First-principles data

r2SCAN+rVV10 run on O3 Rb2 Sn2 (I2_13) finished: volume = 22 A^3/atom; vs experiment: O3 Rb2 Sn2 (R-3m): volume = 23.07 Å³/atom (diffraction)
HSE06 + SOC run on Ag1 As1 Sn1 Te3 (P2_1/m), n-type conduction finished: thermoelectric power (TEP) at 900 K with doping of 1e+18 per cubic centimetre = -142 μV/K, thermoelectric power (TEP) at 900 K with doping of 1e+19 per cubic centimetre = -287 μV/K, thermoelectric power (TEP) at 900 K with doping of 1e+20 per cubic centimetre = -266 μV/K, thermoelectric power (TEP) at 900 K with doping of 1e+21 per cubic centimetre = -105 μV/K
HSE06 run on Br5 Cs2 Ni1 (I4mm) finished: computed direct gap Eg^dir = 0.98 eV
r2SCAN run on In2 N5 Sc2 Y1 (Cm), biaxially strained by +1.5% in the (001) plane finished: lowest optical phonon frequency at Γ (imaginary shown as negative) = 109.7 cm-1, mean clamped-ion dielectric constant = 8.453, long-wavelength index of refraction (isotropic average) = 2.907
SevenNet-0 (machine-learned potential) run on Al2 Be1 N4 Si1 (I-42m) finished: bulk modulus K = 199 GPa
PBEsol run on Cu2 Sn3 (P-3m1) finished: lowest optical phonon frequency at Γ (imaginary shown as negative) = 63.21 cm-1
r2SCAN run on Ba1 Mg2 Pb2 (P4/nmm) finished: principal EFG component Vzz at the Ba site = 3.18 ×10²¹ V/m², electric field gradient asymmetry η at the barium nucleus = 0.00, Ba quadrupolar coupling magnitude = 18.2 MHz, frequency of the uppermost Ba NQR line = 9.08 MHz
r2SCAN+rVV10 shifted to the HSE06 gap run on ordered Mg0.5Cd0.5Se (Cm) finished: static refractive index n(0) = 2.27, optical dielectric constant = 5.14, optical constant n at 589 nm = 2.42, optical anisotropy Δn in the long-wavelength limit = 0.007, refractive-index anisotropy at 589 nm = 0.015, E_onset (direct absorption, α = 1/μm) = 2.54 eV
r2SCAN shifted to the HSE06 gap run on CsAgSiO3 (C2/m) finished: static refractive index n(0) = 1.67, optical dielectric constant = 2.80, optical constant n at 589 nm = 1.70, optical anisotropy Δn in the long-wavelength limit = 0.099, refractive-index anisotropy at 589 nm = 0.121, νd = 30
r2SCAN run on MgPd6Pt (Fm-3m) finished: computed band gap with SOC = 0.00 eV
r2SCAN run on Ga2 Na1 O6 V1 (C2/c) finished: n(O 2p) per atom summed over filled states = 4.9, O 2p-band center vs. VBM (occupied states) = -2.29 eV
r2SCAN+rVV10 run on La2 Te5 V1 (P1) (remark: the magnetic order is undecided) finished: magnetization M = 0.2 μ_B/atom
r2SCAN run on Ca2 N5 Np1 Ta1 (Cmc2_1) finished: enthalpy of formation = -1.4 eV per atom
DD-RSH-CAM run on olivine-type magnesium thioaluminate, Si on the Al site, direct coordinates 0.41 0.25 0.91, Wyckoff symbol 4c finished: (+1/-1) charge transition level above the VBM = 3.62 eV, (+1/-1) charge transition level below the CBM = 1.11 eV
r2SCAN+rVV10 run on amorphous Ti74Nb20Ta6 oxide (remark: a learned potential made the glass; this method failed its lab check; its conductivities tend to be low) finished: κAF(300 K) = 1.09 W m-1 K-1, thermal diffusivity α at 300 K = 0.425 mm²/s
HSE06 run on Ta5Rh (P4/mmm), (110) surface, 9.2 Å film finished: WF = 4.7 eV
r2SCAN+rVV10 run on C12H8O2S (P21) finished: elastic constant C11 = 23.9 GPa, elastic constant C12 = 3.4 GPa, elastic constant C13 = 11.7 GPa, elastic constant C22 = 14.4 GPa, elastic constant C23 = 7.0 GPa, elastic constant C33 = 21.2 GPa
r2SCAN+D3(BJ) run on ErHCl (R-3m) finished: enthalpy of formation = -1.8 eV per atom
PBEsol run on Mg4IrPdIn2 (P-6m2), (11-20) surface, 11.5 Å film finished: computed bandgap energy = 0.0 eV
r2SCAN+rVV10 run on BaSrSiSe4 (P21/m) finished: me* at 10° from c = 0.39 m₀, electron m* (∥ b) = 0.47 m₀, electron eff. mass (10° off the (100) normal) = 1.8 m₀
r2SCAN run on NdCoSi (P4/nmm), no spin finished: enthalpy of formation = -0.6 eV per atom
r2SCAN run on Al1 Hf2 Ni3 (P6_3/mmc) finished: Re(ε) at 633 nm = -1.0, imaginary permittivity ε″ at 633 nm = 25
PBEsol run on Mn4 P2 U1 (P4_2/mnm), (100) facet, 3.5 Å thick film (remark: doubtful) finished: D(E) averaged from about 0.2 eV below to about 0.2 eV above EF = 1.377 states/eV per atom, spin polarization near EF = -40.88 %, highest spin moment of any atom = 2.787 μ_B
r2SCAN run on Ti4Ni2Al5 (P2/m) finished: interband part of Im ε(ω) at a photon energy of 3 eV = 14, interband part of Im ε(ω) at a photon energy of 5 eV = 12
PET-OMat-S (machine-learned potential) run on Au2 Ca1 Si2 (I4/mmm), same cell size and shape as CaAu2Ge2 finished: lowest optical phonon frequency at Γ (imaginary shown as negative) = 16.41 cm-1
r2SCAN with HSE06 band edges run on γ-tellurium dioxide (P2_12_12_1), Al on the Te site, Δμ at the growth limit of lowest defect ΔHf (remark: further charges may be stable) finished: formation energy (EF = Eg/2) = 1.52 eV
r2SCAN run on uranium arsenide (UAs) (R-3m) finished: plasma frequency = 2.70 eV, root mean square (RMS) electron velocity on the Fermi surface = 3.39 ×10⁵ m/s, product of resistivity and mean free path = 29.1 ×10⁻¹⁶ Ω m², min. plasma freq. = 2.51 eV, maximum plasma frequency = 2.79 eV, best-axis ρλ = 27.5 ×10⁻¹⁶ Ω m²
DD-RSH-CAM run on dysprosium oxide (Dy2O3) (P-3m1), O monovacancy, 1a site at (0, 0, 0) (remark: further charges may be stable; 4f levels left out) finished: (+2/0) charge transition level above the VBM = 5.24 eV, (+2/0) charge transition level below the CBM = 1.71 eV
r2SCAN run on Hf3AsN (Cmcm) finished: N quadrupolar coupling magnitude = 1.01 MHz, frequency of the uppermost N NQR line = 0.940 MHz
r2SCAN + SOC run on distorted perovskite calcium hafnium sulfide, n-type conduction finished: thermoelectric power (TEP) at 300 K with doping of 1e+18 per cubic centimetre = -509 μV/K, thermoelectric power (TEP) at 300 K with doping of 1e+19 per cubic centimetre = -325 μV/K, thermoelectric power (TEP) at 300 K with doping of 1e+20 per cubic centimetre = -190 μV/K, thermoelectric power (TEP) at 300 K with doping of 1e+21 per cubic centimetre = -58 μV/K
PBE0 run on beta-silicon nitride, Mg on the Si site complexed with antisite Si on the N sublattice finished: (+3/+1) charge transition level above the VBM = 2.37 eV, (+1/0) charge transition level above the VBM = 3.41 eV, (0/-1) charge transition level above the VBM = 4.00 eV, (-1/-2) charge transition level above the VBM = 4.34 eV, (-2/-3) charge transition level above the VBM = 4.63 eV
r2SCAN run on Rh3 Sb4 Sr2 Zn1 (P-4m2) finished: absorption cross section per unit volume of a small sphere in water from 400 to 700 nm = 26 μm²/μm³, absorption cross section per unit volume of a small sphere in water from 700 to 1350 nm = 7.9 μm²/μm³